Q: What does r2SCAN+rVV10 give for C10H14ClMnN5O5 (P-1)?
A: The bulk/shear modulus ratio is 3.02, the longitudinal sound velocity vL is 4.31 km/s, the shear-wave speed cs is 2.06 km/s, the mean sound speed is 2.32 km/s, the TD is 326 K and the κph,min is 1.0 W/mK.

Task: estimate the HSE06 result for LuMn2Sn2 (I4/mmm) (remark: not the ground state).
Answer: theoretical band-gap energy 0.00 eV

Task: estimate the r2SCAN result for CeCuS2 (P21/c).
Answer: magnetic moment at the Ce site 0.99 Bohr magnetons

Task: estimate the r2SCAN+U+rVV10 result for C4H20MnN2O10S2 (P-1).
Answer: 45 component of the elastic stiffness tensor in Voigt notation -4.1 GPa, 46 component of the elastic stiffness tensor in Voigt notation 0.3 GPa and 56 component of the elastic stiffness tensor in Voigt notation -5.4 GPa

Task: estimate the r2SCAN result for Hf3Zr3FeBi2 (P-62m).
Answer: d ln μ/d ln V of the magnetic moment μ 1.92 and bulk modulus −V(∂P/∂V) 110 GPa

Task: estimate the r2SCAN+rVV10 result for MgGeO3 (P21/m).
Answer: bulk/shear modulus ratio 2.19, longitudinal sound velocity vL 5.27 km/s, shear-wave speed cs 2.81 km/s, mean sound speed 3.14 km/s, TD 409 K and κph,min 1.2 W/mK
Experiment gives MgGeO3 (ilmenite structure, R-3) a longitudinal speed of sound of 7.97 km/s (polycrystal) and a transverse speed of sound of 4.21 km/s (polycrystal).

Q: What does r2SCAN+rVV10 give for galena (PbS) (+3% [110] uniaxial strain) (remark: without LO-TO splitting)?
A: The highest Γ-point phonon frequency is 64 cm^-1.
Experiment gives unstrained PbS (Fm-3m) a highest zone-centre phonon of 65 cm⁻¹ (at 300 K).

Q: What does r2SCAN+U give for NaV4O9 (Pc)?
A: The bulk modulus B is 53 GPa.

Task: estimate the r2SCAN result for a neutral vacancy on the Pt sublattice (site 3 of 5) in TiPt12In3 (P4/mmm) (supercell of 32 atoms).
Answer: density of states within about 0.4 eV of the Fermi energy 0.570 states/eV per atom

Q: What does PBEsol+D3(BJ) give for C6H9N3S2 (P21)?
A: The electron band mass is 1.95 m_0.

Q: What does r2SCAN give for ScNi2Al5 (I4/mmm)?
A: The intensity reflection coefficient at 450 nm is 51 %, the intensity reflection coefficient at 550 nm is 50 %, the intensity reflection coefficient at 633 nm is 52 % and the intensity reflection coefficient at 650 nm is 52 %.

Q: What does r2SCAN give for TiNb3V (P21/m)?
A: The Ti 3d PDOS at EF (states/eV/Ti atom) is 1.12, the Nb 4d PDOS at EF (states/eV/Nb atom) is 0.88 and the V 3d PDOS at EF (states/eV/V atom) is 0.87.

Q: What does r2SCAN+rVV10 give for GaPSe4 (P21/c)?
A: The in-plane effective electron mass m*e,∥ is 1.0 m_0, the conduction-band density-of-states effective mass is 1.5 m_0, the effective density of states in the conduction band at 300 K is 4.5e+19 per cm³, the energy difference between the first and second conduction bands is 0.06 eV, the effective hole mass is 1.1 m_0 and the in-plane hole effective mass m*h,∥ is 0.99 m_0.

Q: What does r2SCAN+rVV10 with HSE06 band edges give for a vacancy on the Cu sublattice in CuAlTe2 (I-42d) (at the allowed chemical potentials that minimize its formation energy)?
A: The E_form at the VBM (q = 0) is 0.49 eV and the E_form at the VBM (q = -1) is 0.54 eV.

Task: estimate the r2SCAN result for TiCr (P63/mmc).
Answer: EFG Vzz (Cr) 1.86 ×10²¹ V/m², asymmetry parameter η of the Cr EFG tensor 0.48, Cr quadrupolar coupling magnitude 6.73 MHz and frequency of the uppermost Cr NQR line 3.49 MHz

Task: estimate the r2SCAN+rVV10 result for Y2SnTe4 (C2/m) (300 K).
Answer: frequency below which phonons contribute 50% of κL in 100 nm grains 36 cm^-1 and frequency below which phonons contribute 90% of κL in 100 nm grains 101 cm^-1